Li<sub>2</sub>BeSiO<sub>4</sub> (No. 31) by r²SCAN => bulk modulus 119 GPa
AlBP2 (R3m) by PBEsol => bulk modulus 108 GPa
In<sub>2</sub>AlP<sub>2</sub>As (No. 119) by PET-OMAD-S (machine-learned potential) => bulk modulus 66 GPa
TlSnF<sub>3</sub> (No. 7) by r²SCAN+rVV10 => bulk modulus 22 GPa
Ba2Pd15Ag2 (R-3m) by r²SCAN => bulk modulus 121 GPa
β-SiC by PBEsol => bulk modulus 221 GPa [lab value: bulk modulus = 224 GPa (β (cubic))]
IrCuAl<sub>2</sub> (No. 123) by r²SCAN => bulk modulus 185 GPa
NbMo<sub>3</sub> (No. 10) by SevenNet-l3i5 (machine-learned potential) => bulk modulus 248 GPa
NaIrB (No. 194) by r²SCAN => bulk modulus 93 GPa
niobium cobalt rhodium boride Nb₂CoRhB₂ (Pmc2₁, no. 26) by r²SCAN => bulk modulus 263 GPa
VTa<sub>2</sub>C<sub>3</sub> (No. 164) by PET-OMat-S (machine-learned potential) => bulk modulus 298 GPa
Hf (No. 225) by PBEsol => bulk modulus 109 GPa [lab value: Hf (hexagonal, P63/mmc): bulk modulus = 110 GPa]
half-Heusler LiCdN (F-43m) by PET-OMAD-S (machine-learned potential) => bulk modulus 93 GPa
SrMg<sub>2</sub>As<sub>2</sub> (No. 164) by PBEsol => bulk modulus 51 GPa
BaPb<sub>2</sub>F<sub>6</sub> (No. 139) by r²SCAN => bulk modulus 71 GPa
MgNiPdIn (No. 216) by r²SCAN => bulk modulus 122 GPa
LaTaO<sub>4</sub> (No. 15) by r²SCAN => bulk modulus 137 GPa
TaW<sub>2</sub> (No. 139) by EAM (force field) => bulk modulus 263 GPa
Ti<sub>2</sub>RuMo (No. 123) by PET-OMAD-S (machine-learned potential) => bulk modulus 185 GPa
AuCu I, external pressure of 6 GPa by PBEsol => bulk modulus 203 GPa [lab value: AuCu (alloy, Fm-3m) at ambient pressure: bulk modulus = 163 GPa ((C11+2C12)/3 from measured elastic constants)]
PtAu (No. 123) by PET-OMAD-S (machine-learned potential) => bulk modulus 218 GPa
Au<sub>2</sub>Mg (No. 139) by PBEsol => bulk modulus 115 GPa
CaF2 (Fm-3m), at 16 GPa by PET-OMAD-S (machine-learned potential) => bulk modulus 159 GPa [lab value: CaF2 (fluorite, Fm-3m) at ambient pressure: bulk modulus = 84.5 GPa (298 K, adiabatic, from single-crystal elastic constants, pulse ultrasonic)]
Mg3TiB8 (P6/mmm) by PBEsol => bulk modulus 176 GPa